{"compound": "hexagonal lanthanum(III) oxide (0001) surface", "system": "t_film = 6.2 Å", "method": "PBE", "surface ionization potential [eV]": 5.61}
{"compound": "zinc(II) oxide (ZnO)", "system": "(101̄0) slab, thickness ≈ 14 Å", "method": "r2SCAN", "ionization potential [eV]": 6.02}
{"compound": "monoclinic hafnium dioxide (001) surface", "space_group": "P2₁/c, No. 14", "system": "t_film = 13.2 Å", "method": "HSE06@PBE", "surface ionization potential [eV]": 8.32}
{"compound": "lead tetrafluoride (PbF₄)", "space_group": "I4/mmm, No. 139", "system": "two-dimensional crystal, 1 monolayer", "method": "PBE+D3(BJ)", "surface ionization potential [eV]": 10.52}
{"compound": "Sr₂CuO₂I (0001) surface", "space_group": "R3̄m, No. 166", "method": "r2SCAN+rVV10", "surface ionization potential [eV]": 6.18}
{"compound": "Cs₂SnBr₂I₄ (110) surface", "space_group": "Imm2, No. 44", "system": "t_film = 13.2 Å", "method": "PBEsol", "surface ionization potential [eV]": 5.69}
{"compound": "GaAlN₂ (112̄0) surface", "space_group": "P3m1, No. 156", "system": "t_film = 9.4 Å", "method": "PBE+D3", "surface ionization potential [eV]": 5.79}
{"compound": "Sc₂InN₃ (110) surface", "space_group": "I4/mmm, No. 139", "system": "t_film = 4.5 Å", "method": "LDA", "surface ionization potential [eV]": 4.32}
{"compound": "beta-silicon nitride (0001) surface", "space_group": "P6₃/m, No. 176", "system": "t_film = 4.4 Å", "method": "PBEsol", "surface ionization potential [eV]": 5.88}
{"compound": "chalcopyrite silver gallium diselenide (110) surface", "system": "t_film = 8.4 Å", "method": "PBEsol", "surface ionization potential [eV]": 5.68}
{"compound": "rock-salt SnSe", "space_group": "Fm-3m", "system": "(110) surface, 4.2 Å film", "method": "LDA", "surface ionization potential [eV]": 5.02, "expt.": "SnSe (orthorhombic (GeS-type, Pnma)): surface ionisation energy 4.92 eV ((100) face, XPS secondary cut-off)"}
{"compound": "ferroelectric LN (112̄0) surface", "space_group": "R3c, No. 161", "system": "t_film = 5.2 Å", "method": "LDA", "surface ionization potential [eV]": 6.52}